Simulation summary

compound, space group, case, theory, remark, result, experiment
rhombohedral Mg4SnGe, "R-3m, rhombohedral", -, HSE06 + SOC, -, "a-axis Seebeck coefficient αa (undoped, T = 300 K) -19 μV/K; a-axis Seebeck coefficient αa (undoped, T = 600 K) -50 μV/K; a-axis Seebeck coefficient αa (undoped, T = 900 K) -64 μV/K; intrinsic Seebeck coefficient along the c axis at 300 K -216 μV/K; intrinsic Seebeck coefficient along the c axis at 600 K -163 μV/K; intrinsic Seebeck coefficient along the c axis at 900 K -152 μV/K", -
cubic perovskite CsCdF3, Pm-3m, -, r2SCAN, -, clamped-ion dielectric permittivity ε(∞) 2.51; lattice contribution to the permittivity ε_latt 5.55; real part of the refractive index 1.58; birefringence magnitude 0.000; below-gap reflectance 0.051; electronic contribution to the polarizability 7.17 Å³ per formula unit, -
open-framework silicon (Si24), -, +2.25% shear strain between [010] and [100], PET-OMat-S (machine-learned potential), -, energy difference ΔE with respect to the unstrained lattice 1.579 meV atom⁻¹; shear stress component 1.028 GPa, -
orthorhombic RaAgAmSe3, "Cmcm, orthorhombic", -, r²SCAN+rVV10, -, absolute local spin moment on Am including SOC 5.81 μ_B; net spin moment with SOC 5.86 μB per formula unit, -
Cu2CdSiSe2S2, C2, -, r2SCAN, -, crystallographic density Dx 4.93 g/cm3; decomposition energy (negative if stable) 12 meV atom⁻¹; cohesive energy Ec 3.61 eV per atom, -
triclinic In12C2P3N, "P1, triclinic", -, HSE03, -, N(E) within ~0.4 eV of EF 0.231 states/eV per atom, -
orthorhombic MgZrInGa, "Pmmm, orthorhombic", -, r2SCAN, "metallic, and in good metals electrons carry most of the heat", Pugh's ratio B/G 1.47; longitudinal sound velocity 5.07 km/s; vt 3.03 km/s; average speed of sound 3.35 km/s; TD 370 K; minimum lattice thermal conductivity κ_min 0.85 W/m-K, -
triclinic GaAl2V3O12, "P-1, triclinic", -, HSE06, -, theoretical bandgap energy 4.86 eV, -
β-Mg2P2O7, C2/m, -, HSE06, without LO-TO splitting, highest-frequency Γ mode without LO–TO splitting 1158 cm⁻¹, -
monoclinic Sr3Zn2Si4, "C2/m, monoclinic", -, r2SCAN, -, shortest Zn–Si bond length 2.40 Å; shortest Sr–Zn bond length 3.29 Å; shortest Sr–Si bond length 3.31 Å, -
amorphous TiO2, -, "C on O's site, mean over sites", HSE06, this method failed its lab check; a learned potential made the glass; only 2 of 6 sites gave a value, effective electron–electron correlation energy U (charge state 0) 0.70 eV; effective electron–electron correlation energy U (charge state -1) -1.14 eV, -
Nb3NiAl3Si2, P-62m, -, r2SCAN, -, "Re(ε) at 633 nm -8.1; optical dielectric constant (imaginary part, 633 nm) 18", -
Ni3GaTe2, -, "sheet, two layers, parallel, Te over Te", rMS-RPBEl, -, N(E) within ~0.2 eV of EF 0.586 states/eV per atom, -
rhombohedral Ag3Al4, "R-3m, rhombohedral", -, r2SCAN, -, 4d-projected electron count per Ag site in the occupied bands 9.8; normalized first moment of the occupied Ag 4d projected density of states about EF -5.44 eV; 3p-projected electron count per Al site in the occupied bands 2.2; normalized first moment of the occupied Al 3p projected density of states about EF -4.23 eV, -
hexagonal LuIr3B2, "P6/mmm, hexagonal", -, r2SCAN, -, ⟨q_Bader⟩(Lu) 1.79 e; ⟨q_Bader⟩(Ir) -0.64 e; ⟨q_Bader⟩(B) 0.06 e, -
rhombohedral InGaCr2O6, "R3, rhombohedral", -, r²SCAN+U shifted to the HSE06 gap, -, index of refraction at 589 nm for light polarized perpendicular to the c-axis 2.14; index of refraction along c at a wavelength of 589 nm 2.13, -
cubic cadmium fluoride, -, -, r²SCAN+rVV10, -, average volume per atom 12.9 A^3/atom, volume 13.03 Å³/atom (diffraction)
tetragonal Ga3AlP4, "I-42m, tetragonal", "2p core orbital of gallium, reference: gallium, in space group 64", r2SCAN, -, binding energy relative to the valence band maximum 1116.38 eV; core-level ΔEb -0.02 eV; initial-state contribution to the core-level shift -0.72 eV; core-hole screening contribution to the binding energy shift 0.69 eV, -
tetragonal Ca8Bi5Sb, "I-4, tetragonal", -, r²SCAN+rVV10, -, intraband plasma frequency 1.92 eV; square root of the mean-square Fermi velocity 2.49 ×10⁵ m/s; ρ0λ product 38.0 ×10⁻¹⁶ Ω m²; minimum unscreened plasma frequency 1.87 eV; highest plasma frequency ωp in any direction 1.94 eV; resistivity–mean free path product along the best axis 36.9 ×10⁻¹⁶ Ω m², -
tetragonal Ca2AlBiO6, "I4/m, tetragonal", -, r2SCAN, -, enthalpy of formation -2.46 eV per atom, -
hexagonal Pa2ZnAl3, "P63/mmc, hexagonal", -, r2SCAN, -, shear modulus 72 GPa; elastic modulus 173 GPa, -
orthorhombic Zr3O3N2, "Cmcm, orthorhombic", -, r2SCAN, -, static k value 19.0, -
orthorhombic In5NP3As, "Imm2, orthorhombic", "-3% uniaxial strain along [100], other dimensions held", PBEsol, -, softest optical mode frequency at q = 0 (negative if unstable) 39.17 cm⁻¹, -
Ge0.619Ti0.381O2, P42/mnm, random alloy, HSE06, -, theoretical bandgap energy 3.49 eV, -
monoclinic Mg2Pt3O8, "C2/m, monoclinic", "point defect O_i, in equilibrium with the phases into which the crystal would decompose", r²SCAN with HSE06 band edges, further charges may be stable, defect formation energy at the valence band maximum (q = 0) 2.10 eV; defect formation energy at the valence band maximum (q = -1) 5.06 eV; defect formation energy at the valence band maximum (q = -2) 8.15 eV, -
Pd3Cu13, Amm2, -, r2SCAN, -, bulk resistivity times mean free path along the axis where the product is largest 10.7 ×10⁻¹⁶ Ω m², -
tetragonal Ir4PtAl5(105) surface, "P4/mmm, tetragonal", "Ir4PtAl5-terminated, with Ir4PtAl5 beneath", r2SCAN, -, surface energy σ 1.74 J/m², -
monoclinic CaSnS2, "P21/m, monoclinic", -, HSE06, -, theoretical bandgap energy 0.84 eV, -
rhombohedral BaPtAl4Ge2, "R-3m, rhombohedral", -, r2SCAN, -, density of states at the Fermi level with spin-orbit coupling 0.34 per eV per atom, -
tetragonal Sc2TiRh5B2, "P4/mbm, tetragonal", -, r2SCAN, -, ⟨q_Bader⟩(Sc) 1.66 e; ⟨q_Bader⟩(Ti) 1.48 e; ⟨q_Bader⟩(Rh) -0.90 e; ⟨q_Bader⟩(B) -0.15 e, -
rhombohedral Sr2CuAu6Si, "R-3m, rhombohedral", -, r2SCAN, -, C_abs/V of a small sphere in water (400–700 nm) 25 μm²/μm³; C_abs/V of a small sphere in water (700–1350 nm) 6.4 μm²/μm³, -
Ca2Cu4In3, Cmce, -, r2SCAN, -, C_abs/V of a small sphere in water (400–700 nm) 25 μm²/μm³; C_abs/V of a small sphere in water (700–1350 nm) 3.9 μm²/μm³, -